Computed values

When defect chalcopyrite zinc indium selenide (ZnIn2Se4) is calculated with PBEsol, the lowest zone-center optical phonon frequency (negative if imaginary) is 65.75 cm^-1, the mean coefficient of linear thermal expansion at T = 300 K is 8.567 ×10⁻⁶ K⁻¹, the mean Gruneisen parameter ⟨γ⟩ (300 K) is 0.585, the C_p at 300 K is 167.93 J/(mol K) and the 298.15 K entropy is 279.72 J/(mol K).

When MoVC2 (P-3m1) is calculated with PBEsol, the lowest zone-center optical phonon frequency (negative if imaginary) is 198.3 cm^-1, the mean coefficient of linear thermal expansion at T = 300 K is 6.047 ×10⁻⁶ K⁻¹, the CTE perpendicular to c at 300 K is 8.025 ×10⁻⁶ K⁻¹, the CTE ∥ c at 300 K is 2.089 ×10⁻⁶ K⁻¹, the mean Gruneisen parameter ⟨γ⟩ (300 K) is 1.812 and the C_p at 300 K is 76.72 J/(mol K).

We ran PET-OMAD-S (machine-learned potential) on PbSnSe2 (R-3m) and found that its lowest zone-center optical phonon frequency (negative if imaginary) is 34.93 cm^-1, its mean coefficient of linear thermal expansion at T = 300 K is 26.26 ×10⁻⁶ K⁻¹, its mean Gruneisen parameter ⟨γ⟩ (300 K) is 2.451, its C_p at 300 K is 104.04 J/(mol K) and its 298.15 K entropy is 203.16 J/(mol K).

When alpha-potassium bifluoride (KHF2) (at p = 4 GPa) is calculated with PBEsol, the lowest zone-center optical phonon frequency (negative if imaginary) is 93.37 cm^-1, the mean coefficient of linear thermal expansion at T = 300 K is 24.52 ×10⁻⁶ K⁻¹, the mean Gruneisen parameter ⟨γ⟩ (300 K) is 1.521, the C_p at 300 K is 71.04 J/(mol K) and the 298.15 K entropy is 90.20 J/(mol K). When KHF2 (I4/mcm) at ambient pressure is measured, the standard entropy is 104.3 J/(mol K) (298.15 K, evaluated compilation). When KHF2 (tetragonal, I4/mcm) at ambient pressure is measured, the heat capacity is 76.82 J/(mol K) (298 K).

We ran PBEsol on AlB2-type ScB2 (P6/mmm) and found that its lowest zone-center optical phonon frequency (negative if imaginary) is 427.5 cm^-1, its mean coefficient of linear thermal expansion at T = 300 K is 5.654 ×10⁻⁶ K⁻¹, its CTE perpendicular to c at 300 K is 4.320 ×10⁻⁶ K⁻¹, its CTE ∥ c at 300 K is 8.322 ×10⁻⁶ K⁻¹, its mean Gruneisen parameter ⟨γ⟩ (300 K) is 1.240 and its C_p at 300 K is 48.87 J/(mol K). Experimentally, it has a linear thermal expansion coefficient of 7.1 10⁻⁶/K (293 to 873 K, average over directions) and a linear thermal expansion coefficient of 7.6 10⁻⁶/K (AlB2 type, along c, 293 to 873 K, X-ray diffraction).

We ran PBEsol on niobium monoxide (NbO) (Pm-3m) and found that its lowest zone-center optical phonon frequency (negative if imaginary) is 164.5 cm^-1, its mean coefficient of linear thermal expansion at T = 300 K is 4.916 ×10⁻⁶ K⁻¹, its mean Gruneisen parameter ⟨γ⟩ (300 K) is 1.441, its C_p at 300 K is 40.44 J/(mol K) and its 298.15 K entropy is 39.56 J/(mol K). In experiments on it, the linear thermal expansion coefficient is 4.8 10⁻⁶/K (295 to 1123 K, quoted in a table), the heat capacity is 9.86 cal/(mol K) (298 K) and the standard entropy is 48.1 J/(mol K) (298 K).

We ran PBEsol on BeSO4 (I-4) and found that its lowest zone-center optical phonon frequency (negative if imaginary) is 170.2 cm^-1, its CTE perpendicular to c at 300 K is 23.98 ×10⁻⁶ K⁻¹, its mean Gruneisen parameter ⟨γ⟩ (300 K) is 0.629, its C_p at 300 K is 86.52 J/(mol K) and its 298.15 K entropy is 79.68 J/(mol K). Measurements on BeSO4 (I-4) find a heat capacity of 85.8 J/(mol K) (α, tetragonal) and a standard entropy of 77.97 J/(mol K) (298 K).

We ran PBEsol on breithauptite (nickel antimonide) (NiSb) (P63/mmc) and found that its lowest zone-center optical phonon frequency (negative if imaginary) is 133.3 cm^-1, its mean coefficient of linear thermal expansion at T = 300 K is 12.04 ×10⁻⁶ K⁻¹, its CTE perpendicular to c at 300 K is 11.73 ×10⁻⁶ K⁻¹, its CTE ∥ c at 300 K is 12.67 ×10⁻⁶ K⁻¹, its mean Gruneisen parameter ⟨γ⟩ (300 K) is 1.962 and its C_p at 300 K is 49.24 J/(mol K). Experiment gives it a heat capacity of 49.7 J/(mol K) (B8, 298 K).

When MgCd2Te3 (P3m1) is calculated with PBEsol, the lowest zone-center optical phonon frequency (negative if imaginary) is 26.08 cm^-1, the mean coefficient of linear thermal expansion at T = 300 K is 4.385 ×10⁻⁶ K⁻¹, the mean Gruneisen parameter ⟨γ⟩ (300 K) is 0.443, the C_p at 300 K is 144.60 J/(mol K) and the 298.15 K entropy is 268.26 J/(mol K).

When HfPdSi (Pnma) is calculated with PET-OMAD-S (machine-learned potential), the lowest zone-center optical phonon frequency (negative if imaginary) is 104.3 cm^-1, the mean coefficient of linear thermal expansion at T = 300 K is 8.885 ×10⁻⁶ K⁻¹, the mean Gruneisen parameter ⟨γ⟩ (300 K) is 1.843, the C_p at 300 K is 69.21 J/(mol K) and the 298.15 K entropy is 91.05 J/(mol K).

When thortveitite-type indium disilicate (In2Si2O7) is calculated with PET-OMAD-S (machine-learned potential), the lowest zone-center optical phonon frequency (negative if imaginary) is 105.2 cm^-1, the mean coefficient of linear thermal expansion at T = 300 K is 2.529 ×10⁻⁶ K⁻¹, the mean Gruneisen parameter ⟨γ⟩ (300 K) is 0.496, the C_p at 300 K is 190.3 J/(mol K) and the 298.15 K entropy is 190.7 J/(mol K).

When TaW2 (Fmmm) is calculated with PET-OMAD-S (machine-learned potential), the lowest zone-center optical phonon frequency (negative if imaginary) is 107.2 cm^-1, the mean coefficient of linear thermal expansion at T = 300 K is 5.072 ×10⁻⁶ K⁻¹, the mean Gruneisen parameter ⟨γ⟩ (300 K) is 1.578, the C_p at 300 K is 72.12 J/(mol K) and the 298.15 K entropy is 104.37 J/(mol K).

When Al2PN (R3m) is calculated with PBEsol, the lowest zone-center optical phonon frequency (negative if imaginary) is 148.2 cm^-1, the mean coefficient of linear thermal expansion at T = 300 K is 5.078 ×10⁻⁶ K⁻¹, the CTE perpendicular to c at 300 K is 6.658 ×10⁻⁶ K⁻¹, the mean Gruneisen parameter ⟨γ⟩ (300 K) is 0.805, the C_p at 300 K is 76.16 J/(mol K) and the 298.15 K entropy is 67.28 J/(mol K).

When SrCd2Sb2 (P-3m1) is calculated with PBEsol, the lowest zone-center optical phonon frequency (negative if imaginary) is 42.74 cm^-1, the mean coefficient of linear thermal expansion at T = 300 K is 14.49 ×10⁻⁶ K⁻¹, the mean Gruneisen parameter ⟨γ⟩ (300 K) is 1.340, the C_p at 300 K is 124.45 J/(mol K) and the 298.15 K entropy is 240.05 J/(mol K).

We ran PBEsol on GaAlSb2 (I-42d) and found that its lowest zone-center optical phonon frequency (negative if imaginary) is 54.71 cm^-1, its mean coefficient of linear thermal expansion at T = 300 K is 4.647 ×10⁻⁶ K⁻¹, its mean Gruneisen parameter ⟨γ⟩ (300 K) is 0.550, its C_p at 300 K is 93.36 J/(mol K) and its 298.15 K entropy is 144.92 J/(mol K).

We ran PBEsol on KCdSb (P4/nmm) and found that its lowest zone-center optical phonon frequency (negative if imaginary) is 37.28 cm^-1, its mean coefficient of linear thermal expansion at T = 300 K is 24.19 ×10⁻⁶ K⁻¹, its CTE perpendicular to c at 300 K is 23.02 ×10⁻⁶ K⁻¹, its CTE ∥ c at 300 K is 26.55 ×10⁻⁶ K⁻¹, its mean Gruneisen parameter ⟨γ⟩ (300 K) is 1.381 and its C_p at 300 K is 75.63 J/(mol K).

When 6H-silicon carbide (SiC) is calculated with PBEsol, the lowest zone-center optical phonon frequency (negative if imaginary) is 139.7 cm^-1, the mean coefficient of linear thermal expansion at T = 300 K is 2.292 ×10⁻⁶ K⁻¹, the CTE perpendicular to c at 300 K is 2.246 ×10⁻⁶ K⁻¹, the CTE ∥ c at 300 K is 2.383 ×10⁻⁶ K⁻¹, the mean Gruneisen parameter ⟨γ⟩ (300 K) is 0.696 and the C_p at 300 K is 27.32 J/(mol K). In experiments on SiC (P63mc), the linear thermal expansion coefficient is 4.5 10⁻⁶/K (6H), the linear thermal expansion coefficient is 4.3 10⁻⁶/K (6H, in the basal plane), the linear thermal expansion coefficient is 4.7 10⁻⁶/K (6H, along c) and the heat capacity is 27.6 J/(mol K) (6H, 300 K). In experiments on SiC (phase not stated), the Grüneisen parameter is 0.76 (high-temperature value, thermal expansion).

When C54 TiSi2 (Fddd) is calculated with PBEsol, the lowest zone-center optical phonon frequency (negative if imaginary) is 189.6 cm^-1, the mean coefficient of linear thermal expansion at T = 300 K is 8.883 ×10⁻⁶ K⁻¹, the mean Gruneisen parameter ⟨γ⟩ (300 K) is 1.557, the C_p at 300 K is 65.52 J/(mol K) and the 298.15 K entropy is 61.41 J/(mol K). Measurements on it find a linear thermal expansion coefficient of 10 10⁻⁶/K, a heat capacity of 65.49 J/(mol K) (298 K) and a standard entropy of 61.1 J/(mol K) (orthorhombic, 298 K).

We ran PBEsol on TiAu2Al (Fm-3m) and found that its lowest zone-center optical phonon frequency (negative if imaginary) is 82.36 cm^-1, its mean coefficient of linear thermal expansion at T = 300 K is 13.58 ×10⁻⁶ K⁻¹, its mean Gruneisen parameter ⟨γ⟩ (300 K) is 2.591, its C_p at 300 K is 99.60 J/(mol K) and its 298.15 K entropy is 174.36 J/(mol K).

We ran PBEsol on KYSe2 (R-3m) and found that its lowest zone-center optical phonon frequency (negative if imaginary) is 101.2 cm^-1, its mean coefficient of linear thermal expansion at T = 300 K is 16.45 ×10⁻⁶ K⁻¹, its CTE perpendicular to c at 300 K is 13.15 ×10⁻⁶ K⁻¹, its CTE ∥ c at 300 K is 23.06 ×10⁻⁶ K⁻¹, its mean Gruneisen parameter ⟨γ⟩ (300 K) is 1.364 and its C_p at 300 K is 98.32 J/(mol K).

We ran PET-OMAD-S (machine-learned potential) on AlB2-type magnesium diboride (MgB2) (P6/mmm) and found that its lowest zone-center optical phonon frequency (negative if imaginary) is 326.8 cm^-1, its mean coefficient of linear thermal expansion at T = 300 K is 5.572 ×10⁻⁶ K⁻¹, its CTE perpendicular to c at 300 K is 5.252 ×10⁻⁶ K⁻¹, its CTE ∥ c at 300 K is 6.212 ×10⁻⁶ K⁻¹, its mean Gruneisen parameter ⟨γ⟩ (300 K) is 0.887 and its C_p at 300 K is 48.15 J/(mol K). In experiments on it, the linear thermal expansion coefficient is 8.3 10⁻⁶/K (298 K, approximate value), the linear thermal expansion coefficient is 5.4 10⁻⁶/K (in the basal plane, 250 K, neutron powder diffraction), the linear thermal expansion coefficient is 11.4 10⁻⁶/K (along c, 250 K, neutron powder diffraction) and the heat capacity is 11.59 cal/(mol K) (293 K).

We ran PET-OMAD-S (machine-learned potential) on B20 cobalt monosilicide (CoSi) and found that its lowest zone-center optical phonon frequency (negative if imaginary) is 183.9 cm^-1, its mean coefficient of linear thermal expansion at T = 300 K is 8.800 ×10⁻⁶ K⁻¹, its mean Gruneisen parameter ⟨γ⟩ (300 K) is 1.788, its C_p at 300 K is 43.00 J/(mol K) and its 298.15 K entropy is 41.18 J/(mol K). In the lab, it shows a linear thermal expansion coefficient of 11.1 10⁻⁶/K (293 to 1073 K), a heat capacity of 44.335 J/(mol K) (298.15 K) and a standard entropy of 10.2 cal/(mol K) (298 K).

When LiBaSb (P63/mmc) is calculated with PBEsol, the lowest zone-center optical phonon frequency (negative if imaginary) is 64.03 cm^-1, the mean coefficient of linear thermal expansion at T = 300 K is 13.81 ×10⁻⁶ K⁻¹, the CTE perpendicular to c at 300 K is 21.57 ×10⁻⁶ K⁻¹, the CTE ∥ c at 300 K is -1.705 ×10⁻⁶ K⁻¹, the mean Gruneisen parameter ⟨γ⟩ (300 K) is 1.064 and the C_p at 300 K is 71.31 J/(mol K).

We ran PBEsol on 2H delafossite copper indium oxide (CuInO2) and found that its lowest zone-center optical phonon frequency (negative if imaginary) is 36.38 cm^-1, its mean coefficient of linear thermal expansion at T = 300 K is 3.860 ×10⁻⁶ K⁻¹, its CTE perpendicular to c at 300 K is 4.703 ×10⁻⁶ K⁻¹, its mean Gruneisen parameter ⟨γ⟩ (300 K) is 0.603, its C_p at 300 K is 80.84 J/(mol K) and its 298.15 K entropy is 98.36 J/(mol K).

We ran PBEsol on AlB2-type zirconium diboride (ZrB2) and found that its lowest zone-center optical phonon frequency (negative if imaginary) is 461.6 cm^-1, its mean coefficient of linear thermal expansion at T = 300 K is 4.673 ×10⁻⁶ K⁻¹, its CTE perpendicular to c at 300 K is 4.045 ×10⁻⁶ K⁻¹, its CTE ∥ c at 300 K is 5.931 ×10⁻⁶ K⁻¹, its mean Gruneisen parameter ⟨γ⟩ (300 K) is 1.331 and its C_p at 300 K is 48.21 J/(mol K). In the lab, it shows a linear thermal expansion coefficient of 5.9 10⁻⁶/K (300 to 1300 K), a linear thermal expansion coefficient of 6.8 10⁻⁶/K (hexagonal, in the basal plane, 298 to 1273 K), a linear thermal expansion coefficient of 5.9 10⁻⁶/K (along c, 300 K, high-temperature X-ray powder diffraction) and a heat capacity of 48.064 J/(mol K) (298 K).

When hcp Sr (P63/mmc) is calculated with PET-OMAD-S (machine-learned potential), the lowest zone-center optical phonon frequency (negative if imaginary) is 42.08 cm^-1, the mean coefficient of linear thermal expansion at T = 300 K is 23.18 ×10⁻⁶ K⁻¹, the CTE perpendicular to c at 300 K is 24.29 ×10⁻⁶ K⁻¹, the CTE ∥ c at 300 K is 20.95 ×10⁻⁶ K⁻¹, the mean Gruneisen parameter ⟨γ⟩ (300 K) is 1.036 and the C_p at 300 K is 25.24 J/(mol K). Experimentally, Sr (Fm-3m) has a linear thermal expansion coefficient of 23 10⁻⁶/K, a Grüneisen parameter of 1 and a heat capacity of 26.8 J/(mol K) (298 K). Experimentally, Sr (fcc, Fm-3m) has a linear thermal expansion coefficient of 23 10⁻⁶/K (293 K).

We ran PBEsol on Li2AgPb (F-43m) and found that its lowest zone-center optical phonon frequency (negative if imaginary) is 111.2 cm^-1, its mean coefficient of linear thermal expansion at T = 300 K is 23.45 ×10⁻⁶ K⁻¹, its mean Gruneisen parameter ⟨γ⟩ (300 K) is 1.576, its C_p at 300 K is 96.32 J/(mol K) and its 298.15 K entropy is 147.00 J/(mol K).

We ran PBEsol on SrRu2P2 (I4/mmm) and found that its lowest zone-center optical phonon frequency (negative if imaginary) is 100.8 cm^-1, its mean coefficient of linear thermal expansion at T = 300 K is 11.11 ×10⁻⁶ K⁻¹, its mean Gruneisen parameter ⟨γ⟩ (300 K) is 1.229, its C_p at 300 K is 113.10 J/(mol K) and its 298.15 K entropy is 141.75 J/(mol K).

When Y2ScAlN4 (R-3m) is calculated with PBEsol, the lowest zone-center optical phonon frequency (negative if imaginary) is 104.0 cm^-1, the mean coefficient of linear thermal expansion at T = 300 K is 9.461 ×10⁻⁶ K⁻¹, the CTE perpendicular to c at 300 K is 9.844 ×10⁻⁶ K⁻¹, the CTE ∥ c at 300 K is 8.695 ×10⁻⁶ K⁻¹, the mean Gruneisen parameter ⟨γ⟩ (300 K) is 2.007 and the C_p at 300 K is 160.00 J/(mol K).

We ran PET-OMAD-S (machine-learned potential) on Pt5InP (P4/mmm) and found that its lowest zone-center optical phonon frequency (negative if imaginary) is 58.89 cm^-1, its mean coefficient of linear thermal expansion at T = 300 K is 9.591 ×10⁻⁶ K⁻¹, its mean Gruneisen parameter ⟨γ⟩ (300 K) is 2.478, its C_p at 300 K is 169.68 J/(mol K) and its 298.15 K entropy is 269.08 J/(mol K).

When aluminum hydride (AlH3) (R-3c) (at p = 4.5 GPa) is calculated with LDA, the lowest zone-center optical phonon frequency (negative if imaginary) is 285.1 cm^-1, the mean coefficient of linear thermal expansion at T = 300 K is 5.355 ×10⁻⁶ K⁻¹, the CTE perpendicular to c at 300 K is 5.950 ×10⁻⁶ K⁻¹, the CTE ∥ c at 300 K is 4.166 ×10⁻⁶ K⁻¹, the mean Gruneisen parameter ⟨γ⟩ (300 K) is 0.454 and the C_p at 300 K is 37.764 J/(mol K). In the lab, AlH3 (hexagonal, R-3c) at ambient pressure shows a heat capacity of 9.61 cal/(mol K) (298.15 K, calorimetry).

We ran PET-OMAD-S (machine-learned potential) on Al3PAs2 (I-4m2) and found that its lowest zone-center optical phonon frequency (negative if imaginary) is 83.04 cm^-1, its mean coefficient of linear thermal expansion at T = 300 K is 3.708 ×10⁻⁶ K⁻¹, its mean Gruneisen parameter ⟨γ⟩ (300 K) is 0.490, its C_p at 300 K is 130.50 J/(mol K) and its 298.15 K entropy is 156.54 J/(mol K).